Simulation summary

Cs4AuSF [I4mm] by r2SCAN+rVV10 shifted to the HSE06 gap → refractive index at long wavelengths 1.94, electronic permittivity 3.76, refractive index at 589 nm 2.07, birefringence at long wavelengths 0.022, birefringence at 589 nm 0.039, onset of direct absorption at 1 per μm 2.55 eV
BiBrTe/PtSe<sub>2</sub> bilayer by r2SCAN+rVV10 with HSE06 band edges → electron barrier from the lower sheet into the upper -0.471 eV
HfF4 [P42/m] by DFT-r2SCAN → electron Frohlich coupling 6.79, hole Frohlich coupling 9.82, mean longitudinal polar phonon 60 meV
Pb<sub>8</sub>MnSi<sub>6</sub>O<sub>21</sub> [R-3c] by r2SCAN+U → mean Bader basin volume (Pb) 24.0 Å³, mean Bader basin volume (Mn) 10.5 Å³, mean Bader basin volume (Si) 2.8 Å³, mean Bader basin volume (O) 15.1 Å³
ordered Ba<sub>0.5</sub>Sr<sub>0.5</sub>SO<sub>3</sub> [C2/c] by DFT-r2SCAN → bulk over shear modulus 2.15, longitudinal sound speed 4.39 km/s, transverse sound speed 2.35 km/s, mean sound speed 2.63 km/s, Debye temperature 311 K, minimum lattice thermal conductivity 0.80 W/(m K)
beta-yttrium(III) fluoride, point defect Li<sub>i</sub>, in the growth that favours it most by r2SCAN with HSE06 band edges (remark: further charges may be stable) → formation energy with Fermi level at valence band top (charge +1) -6.73 eV, formation energy with Fermi level at valence band top (charge 0) 2.32 eV
BaPr<sub>2</sub>Sc<sub>2</sub>O<sub>7</sub> [P4<sub>2</sub>/mnm], point defect Mg<sub>Sc</sub> by r2SCAN with HSE06 band edges → unpaired electrons (charge 0) 1, unpaired electrons (charge -1) 0.00
ordered Ba<sub>0.5</sub>Ca<sub>0.5</sub>N<sub>2</sub> [C2/m] by DFT-r2SCAN → largest atomic moment 0.27 μB, magnetisation 0.00 T, size of the spin polarisation at Fermi level 0.00 %, lead of parallel spins over the best other order -52 meV per magnetic atom
La<sub>14</sub>Ru<sub>3</sub>Pt<sub>6</sub> [P3m1] by DFT-r2SCAN → volume 29 Å³ per atom
SrLuIO6 [P-31c] by DFT-r2SCAN → mean Bader basin volume (Sr) 18.0 Å³, mean Bader basin volume (Lu) 12.4 Å³, mean Bader basin volume (I) 8.4 Å³, mean Bader basin volume (O) 16.1 Å³
silicon(IV) selenide (SiSe<sub>2</sub>) [Ibam] by PET-OMat-S+D3(BJ) (machine-learned potential) (remark: doubtful: it relaxed to a cell whose proportions differ from the given one's by over 8%) → volume 27 Å³ per atom [lab value: volume = 28.28 Å³/atom (diffraction)]
K<sub>3</sub>P<sub>6</sub>N<sub>11</sub> [P4<sub>1</sub>32], point defect S<sub>N</sub>, site 12d at 0.12 0.2 0.45, in equilibrium with the phases into which the crystal would decompose by r2SCAN with HSE06 band edges → formation energy with Fermi level in mid gap 2.53 eV
CaMgPtGe<sub>2</sub> [I-4m2] by DFT-HSE06 (remark: without LO-TO splitting) → top optical phonon 300 cm⁻¹
η′-Cu<sub>6</sub>Sn<sub>5</sub> by B3LYP → volume 19 Å³ per atom [lab value: volume = 17.78 Å³/atom (diffraction)]
CsRb<sub>2</sub>I<sub>3</sub> [P-3m1] by r2SCAN + spin-orbit coupling → valence spin splitting 0.00 meV, valence spin splitting coefficient α 0.00 eV Å, conduction spin splitting 0.00 meV, conduction spin splitting coefficient α 0.00 eV Å
Sr<sub>2</sub>SnTe<sub>2</sub>S<sub>2</sub> [P2<sub>1</sub>/m] by r2SCAN+rVV10 → energy above hull 85 meV/atom, cohesive energy 4.07 eV/atom, density 4.82 g/cm³, formation energy with spin-orbit coupling -1.418 eV/atom